tetragonal Ge2HoMn2 [I4/mmm] was studied in r2SCAN, where its mean Bader charge (Ho) equals 1.62 e, its mean Bader charge (Mn) equals 0.39 e and its mean Bader charge (Ge) equals -1.20 e.
Within r2SCAN, tetragonal CoFeGe2Sr [I-4m2] is found to have a nearest neighbours (Co–Ge) of 2.40 Å, a nearest neighbours (Fe–Ge) of 2.40 Å and a nearest neighbours (Sr–Ge) of 3.29 Å.
monoclinic B2Ba2CoO6 [C2/m] was studied in r²SCAN+U, where its electrons per atom (filled shells, O 2p) equals 5.1 and its band centre from the valence band top (filled shells, O 2p) equals -3.03 eV.
hexagonal Au12Cu3Pt4 [P63/m] was studied in r2SCAN, where its magnetic moment equals 0.00 μB/atom.
Interstitial O in SrNb8O14 [Pbam] was studied in the study of a defect (r²SCAN, against HSE06's band edges), where its defect's formation energy in mid-gap, under the growth that favours it equals 2.32 eV and its interstitial's formation energy in mid-gap, from its element equals -1.37 eV.
Within r2SCAN, hexagonal CLu2Te [P63/mmc] is found to have a permittivity at 633 nm (ε1) of 9.8 and a permittivity at 633 nm (ε2) of 8.2.
Within r²SCAN+rVV10, cubic Bi12CaIr4 [Im-3] is found to have an absorption of a small sphere in water (400 to 700 nm) of 11 μm²/μm³ and an absorption of a small sphere in water (700 to 1350 nm) of 2.8 μm²/μm³.
a-B-Y-Mg-Ti-O (cation ratio B:Y:Mg:Ti = 50:29:12:9) was studied in r²SCAN+rVV10 (remark: a learned potential made the glass), where its density equals 3.576 g/cm³, its Young's modulus equals 82.593 GPa, its mean coordination of the cations equals 4.708, its mean bond length equals 1.937 Å and its formation energy equals -3.103 eV/atom.
Within r2SCAN, the (0001) facet of rhombohedral Al2In2N3Ti6 [R-3m] is found to have a surface energy of 0.67 J/m2.
Within r2SCAN, tetragonal Ca4SrZn [P4/mmm] is found to have a volume of 38.4 Å³/atom.
Within r²SCAN+rVV10, a Pt2Si(101) (I4/mmm)/PtTe(0001) (R-3m) junction is found to have a work of separation of 1.75 J/m², a shortest distance across of 2.60 Å and a contact potential of 0.0707 eV.
tetragonal Ag2HgS4Si [I-42m] was studied in r2SCAN (remark: without LO-TO splitting), where its highest zone-center phonon equals 504 cm-1.
orthorhombic La2Ni2Rh [Immm] was studied in r2SCAN, where its states at the Fermi level equals 0.85 per eV per atom.
monoclinic As4Ni3PdTi2Zr [Pm] was studied in r2SCAN, where its elastic constant (C46) equals 1.4 GPa.
orthorhombic ErGePd [Imm2] was studied in r2SCAN, where its elastic constant (C11) equals 206 GPa, its elastic constant (C12) equals 57.5 GPa, its elastic constant (C13) equals 115 GPa, its elastic constant (C22) equals 156 GPa, its elastic constant (C23) equals 69.7 GPa and its elastic constant (C33) equals 200 GPa.
α-PbO2-type O2Sn was studied in HSE06, where its computed widest gap near the Fermi level equals 3.218 eV and its computed gap between filled and empty levels equals 3.218 eV. As measured, O2Sn (Pbcn) has a band gap of 3.74 eV (film, optical transmission).
Within EAM (force field), orthorhombic MoPd3 [Pmmn] is found to have a lowest optical phonon at the zone centre (negative if imaginary) of 67.35 cm⁻¹.
Sc2TiCo5B2 [P4/mbm] was studied in r2SCAN, where its formation energy equals -0.47 eV/atom.
monoclinic O11P2W2 [P21/c] was studied in r²SCAN+U, where its magnetic moment equals 0.00 μB/atom.
orthorhombic Ba2Sb6Sn3 [Pnma] was studied in r²SCAN+rVV10 shifted to the HSE06 gap, where its refractive index at 589 nm (along a) equals 4.68, its refractive index at 589 nm (along b) equals 4.78 and its refractive index at 589 nm (along c) equals 4.99.
Within r²SCAN+rVV10, triclinic GeK2Se3 [P-1] is found to have an electron effective mass of 1.30 m_e.
tetragonal BaLi2SnTe4 [I-42m] was studied in r²SCAN+rVV10 shifted to the HSE06 gap, where its refractive index at long wavelengths equals 2.61, its electronic permittivity equals 6.80, its refractive index at 589 nm equals 2.98, its birefringence at long wavelengths equals 0.094, its birefringence at 589 nm equals 0.156 and its onset of direct absorption at 1 per μm equals 2.22 eV.
Within r²SCAN+rVV10 with HSE06 band edges, a substitutional carbon impurity at the phosphorus site in monoclinic AsCa6PSb2 [P21/c] is found to have a transition level above valence band (0/-1) of 0.77 eV and a transition level below conduction band (0/-1) of 0.92 eV.
Within PBEsol+DMFT, orthorhombic CrIr5Sc6 [Immm] is found to have a largest lasting moment of a d shell in the paramagnet of 3.750 μB and a largest instantaneous moment of a d shell of 3.923 μB.